Calculated properties

We ran HSE06 hybrid DFT on Li2 Mn1 Se4 Sn1 [I-4, #82] ((001) biaxial strain, ε = -3%) and found that its lattice constant a is 5.791 angstrom, its lattice parameter c is 11.96 angstrom, its ρ is 4.168 g/cm3, its average nearest-neighbor distance is 2.527 angstrom, its minimum first-shell distance around Mn is 2.550 angstrom and its largest Mn–ligand distance in the first coordination shell is 2.550 angstrom. In the lab, unstrained Li2 Mn1 Se4 Sn1 (orthorhombic) shows a density of 4.126 g/cm³ (X-ray density).
When Pd2 Pt1 Sc5 [Fmmm, #69] is calculated with r2SCAN meta-GGA, the lattice constant a is 9.591 angstrom, the cell parameter along the b axis is 9.591 angstrom and the lattice parameter c is 13.91 angstrom.
We ran r2SCAN+D3(BJ) on C4H4N8O2 [P21/c, #14] (1.5 GPa) and found that its lattice constant a is 7.479 angstrom, its cell parameter along the b axis is 6.223 angstrom, its lattice parameter c is 7.524 angstrom, its ρ is 1.978 g/cm3, its average nearest-neighbor distance is 1.169 angstrom and its minimum first-shell distance around C is 1.073 angstrom. In experiments on C4H4N8O2 (P21/c), a = 7.581, b = 6.325, c = 7.891 Å (single crystal, 153 K, single-crystal X-ray diffraction, on the paper's own axes).
When Sn8Si7C [R3m] (at 2 GPa) is calculated with r2SCAN meta-GGA, the lattice constant a is 4.125 angstrom, the lattice parameter c is 81.61 angstrom, the ρ is 4.797 g/cm3, the average nearest-neighbor distance is 2.458 angstrom, the minimum first-shell distance around Si is 2.322 angstrom and the largest Si–ligand distance in the first coordination shell is 2.601 angstrom.
When demicheleite-(Cl) (bismuth sulfochloride) [Pnma, #62] is calculated with HSE06 hybrid DFT (remark: it relaxed far from the starting structure), the lattice constant a is 7.699 angstrom, the cell parameter along the b axis is 3.977 angstrom and the lattice parameter c is 11.318 angstrom. Experimentally, BiSCl (Pnma) has a = 7.751, b = 3.995, c = 9.992 Å (diffraction, on the paper's own axes).
We ran HSE06 hybrid DFT on F6 Na1 Rh1 Sr1 [P312, #149] ((0001) biaxial strain, ε = +2.4%) and found that its lattice constant a is 5.679 angstrom, its lattice parameter c is 4.996 angstrom, its ρ is 3.898 g/cm3, its average nearest-neighbor distance is 2.073 angstrom, its minimum first-shell distance around Rh is 1.985 angstrom and its largest Rh–ligand distance in the first coordination shell is 1.985 angstrom.
We ran DFT (PBEsol) on Ge1 N1 V3 [Cmcm, #63] and found that its lattice constant a is 2.990 angstrom, its cell parameter along the b axis is 10.00 angstrom, its lattice parameter c is 7.724 angstrom, its ρ is 6.884 g/cm3 and its average nearest-neighbor distance is 2.089 angstrom.
When Ag5 Ba1 Mg5 Sr1 [Pmmm, #47] is calculated with r2SCAN meta-GGA, the lattice constant a is 4.647 angstrom, the cell parameter along the b axis is 6.033 angstrom, the lattice parameter c is 10.29 angstrom, the ρ is 5.097 g/cm3 and the average nearest-neighbor distance is 2.961 angstrom.
When tantalum incorporated on the molybdenum sublattice (next to 6 S) in Mo3 Re1 S6 Se2 [Imm2, #44] (1 in every 6 substituted) is calculated with r2SCAN+D3(BJ), the lattice constant a is 3.218 angstrom, the cell parameter along the b axis is 25.13 angstrom, the lattice parameter c is 5.528 angstrom, the mean dopant–neighbour distance over the 6 closest atoms is 2.441 angstrom and the relative change in volume per atom is 0.192 %.
We ran HSE06+D3 on C4H5N3O5 [P-1, #2] and found that its lattice constant a is 6.186 angstrom, its cell parameter along the b axis is 6.918 angstrom, its ρ is 1.773 g/cm3, its average nearest-neighbor distance is 1.136 angstrom, its minimum first-shell distance around O is 0.971 angstrom and its largest O–ligand distance in the first coordination shell is 1.228 angstrom. As measured, C4H5N3O5 (P-1) has a = 6.302, b = 6.923, c = 8.233 Å (single crystal, 170 K, single-crystal X-ray diffraction, on the paper's own axes).
We ran B3LYP on monoclinic double perovskite Sr2InNbO6 and found that its lattice constant a is 5.767 angstrom, its cell parameter along the b axis is 5.818 angstrom, its lattice parameter c is 10.009 angstrom and its unit cell parameter beta is 125.26 °. Experimentally, it has a = 5.733, b = 5.748 Å (X-ray powder diffraction, on the paper's own axes).
We ran DFT (PBEsol) on KPrS2 [R-3m] (-0.8% biaxial strain in the (0001) plane) and found that its lattice constant a is 4.090 angstrom, its lattice parameter c is 21.90 angstrom, its ρ is 3.833 g/cm3 and its εzz (z normal to the (0001) plane) is 0.645 %. When unstrained KPrS2 (R-3m) is measured, a = 4.192, c = 21.892 Å.
We ran r2SCAN meta-GGA on Ba2 Mn1 N1 Pt1 [P4/mmm, #123] (4 GPa) and found that its lattice constant a is 5.530 angstrom, its lattice parameter c is 3.757 angstrom, its ρ is 7.787 g/cm3, its average nearest-neighbor distance is 2.526 angstrom and its mean distance between the manganese site and the 2 closest atoms is 1.878 angstrom.
We ran HSEsol on Au1 Ge1 Y1 [P63mc, #186] and found that its lattice constant a is 4.404 angstrom and its lattice parameter c is 7.221 angstrom. As measured, it has a = 4.406, c = 7.301 Å (single crystal, 295 K, single-crystal X-ray diffraction).
When Hf1 Ni1 O6 Sr2 [Fm-3m, #225] is calculated with r2SCAN meta-GGA, the lattice constant a is 7.817 angstrom, the ρ is 7.070 g/cm3 and the average nearest-neighbor distance is 2.067 angstrom.
When Al1 Sr3 Zn3 [P-1, #2] is calculated with r2SCAN meta-GGA, the lattice constant a is 4.687 angstrom, the cell parameter along the b axis is 6.195 angstrom and the lattice parameter c is 14.90 angstrom.